DFT results

According to r2SCAN+U, NpBaCsBr$_6$ [P$\bar{3}$1c, #163] has a calculated minimum direct band gap of 2.87 eV and a calculated band-gap energy (incl. SOC) of 2.73 eV.
At the r2SCAN+U level, PuNiCs$_2$O$_6$ [C2/m, #12] shows an average electron effective mass of 16.00 m₀.
At the DFT-PBEsol level, sulfur dioxide [Fdd2, #43] (remark: doubtful) shows an average electron effective mass of 4.95 m₀.
At the DFT-HSE06 level, MnFeTe2 [P-4m2] shows a DOS within ~0.2 eV of E$_F$ of 0.280 states/eV per atom, a spin polarisation near the Fermi level of 39.96 % and a largest local spin magnetic moment μ$_{spin}$ of 4.063 Bohr magnetons.
At the DFT-r2SCAN level, ZnCuHf$_2$ [Amm2, #38] shows a bare Drude plasma energy of 4.14 eV, a minimum principal-axis bare plasma energy ħω_p,min of 3.12 eV, an energy of the lowest plasmon mode of 15.42 eV, a LSPR quality factor −ε′/ε″ (λ = 633 nm) of 0.27, a solar absorptance of an opaque sample of 43 % and a T$_{lum}$ (film thickness 10 nm) of 34 %.
According to DFT-HSE06, RBBF [R32, #155] has a calculated energy gap of 7.94 eV. Measurements on it find an optical gap of 8.18 eV (UV absorption edge).
According to DFT-HSE06, W$_3$KCl$_9$ [P$\bar{3}$1m, #162] has an optical dielectric constant of 3.78, an optical index n of 1.94, a birefringence magnitude of 0.013, an electronic zero-frequency reflectivity R(0) of 0.103 and a clamped-ion polarisability of 38.7 Å³ per formula unit.
At the r2SCAN+D3 level, monoclinic chromium(III) chloride (remark: D3 may have made this false) shows an E$_f$ of -1.59 eV/atom. Experimentally, CrCl3 (C2/m) has a formation enthalpy of -570.3 kJ/mol (monoclinic, 298 K).
At the PET-OMat-S (machine-learned potential) level, a HfCu$_2$Sr$_2$Se$_5$(0 1 0) slab [C2/m, #12] (8.0 Å slab) shows an E$_{surf}$ of 0.38 J/m².
According to rVV10, C$_8$O$_4$Se$_2$ [Pca2$_1$, #29] has a hole effective mass m$_h$* harmonically averaged over directions of 2.841 m₀, a Hill shear modulus of 4.61 GPa, an aggregate Young's modulus Y (VRH) of 12.63 GPa and a Poisson's ratio ν$_H$ in the Hill approximation of 0.370.
According to DFT-r2SCAN, indium monosulfide [Pnnm, #58] has an elastic stiffness constant C$_{11}$ of 20.5 GPa, an elastic stiffness constant C$_{12}$ of 26.5 GPa, an elastic stiffness constant C$_{13}$ of 15.9 GPa, an elastic stiffness constant C$_{22}$ of 112 GPa, an elastic stiffness constant C$_{23}$ of 11.0 GPa and an elastic stiffness constant C$_{33}$ of 77.1 GPa.
At the DFT-r2SCAN level, AcB$_2$O$_4$I [P$\bar{1}$, #2] shows a hull distance of 0.0 meV atom⁻¹, an E$_{coh}$ of 6.37 eV/atom, a calculated density of 5.64 g/cm3 and a SOC-corrected formation energy of -2.803 eV/atom.
At the DFT-PBEsol level, Ni$_5$Hf [Cmmm, #65] (under biaxial strain of -1.5% in the (100) plane) (remark: without LO-TO splitting) shows a highest optical phonon frequency at Γ of 277 cm-1.
According to HSE06+SOC, holes in SnCdCu$_2$Te$_3$Se [Cm, #8] has a maximum PF/τ at room temperature of 5.1 ×10¹⁰ W/(m K² s), a maximum PF/τ at 600 K of 17 ×10¹⁰ W/(m K² s) and a maximum PF/τ at 900 K of 36 ×10¹⁰ W/(m K² s).
According to DFT-r2SCAN, GaAl2C [P-3m1] has a V/N of 15.4 A^3/atom.
At the r2SCAN+rVV10 with HSE06 band edges level, interstitial H in antiperovskite Sr3SnO [Pm-3m] (in the growth that favours it most) (remark: further charges may be stable) shows a formation energy for E$_F$ in the middle of the band gap of 1.25 eV.